## Bi3AlTe6 in R3m
rVV10 results
average volume per atom: 34.1 Å³ per atom

## Y2CI2 in P-3m1
r2SCAN+D3(BJ) results
average volume per atom: 27.0 Å³ per atom

## CaIrSn in P4/nmm, +3% biaxial strain in the (001) plane
HSE06 results
average volume per atom: 24.0 Å³ per atom

## Cs3Ge in C2
r2SCAN results
average volume per atom: 78.6 Å³ per atom

## HfCo4Ge6 in I-42m
PBEsol results
average volume per atom: 14.5 Å³ per atom

## CaTh2CuAs3Te in C2
r2SCAN results
average volume per atom: 24.9 Å³ per atom

## Fe2SnSb2 in C2/c
r2SCAN results
average volume per atom: 21.0 Å³ per atom

## Al2STe2 in Imm2
HSE06 results
average volume per atom: 29.7 Å³ per atom

## CdYCu4 in F-43m
HSE06 results
average volume per atom: 15.8 Å³ per atom

## La3SiN in P4/mbm
r2SCAN+rVV10 results
average volume per atom: 24.9 Å³ per atom

## YNi4In3O14 in R-3m
r2SCAN+U results
average volume per atom: 10.2 Å³ per atom

## A15 Nb3Pt in Pm-3n
PBEsol results
average volume per atom: 16.9 Å³ per atom
experiment: volume 17.13 Å³/atom (diffraction)

## SrIrSb2 in Immm
r2SCAN+rVV10 results
average volume per atom: 24.7 Å³ per atom

## HfZrCTe in P-6m2
r2SCAN results
average volume per atom: 17.9 Å³ per atom

## ordered MgS0.8Te0.2 in R3m
LDA results
average volume per atom: 24.3 Å³ per atom

## C6H3F3 in C2/c, at 6 GPa
r2SCAN+D4 results
average volume per atom: 8.4 Å³ per atom
experiment: C6H3F3 (C2/c) at ambient pressure: volume 11.65 Å³/atom (233 K, diffraction)